| crystal | space group | theory | DOS within ~0.4 eV of E_F [states/eV per atom] | spin polarization near the Fermi level [%] | max. atomic spin moment m_s [μB] | lab value |
|---|---|---|---|---|---|---|
| L12 CrPt3 | Pm-3m | DFT-LDA | 1.120 | 61.94 | 2.548 | ordered moment 2.88 μB (for Cr, polarized neutron diffraction) |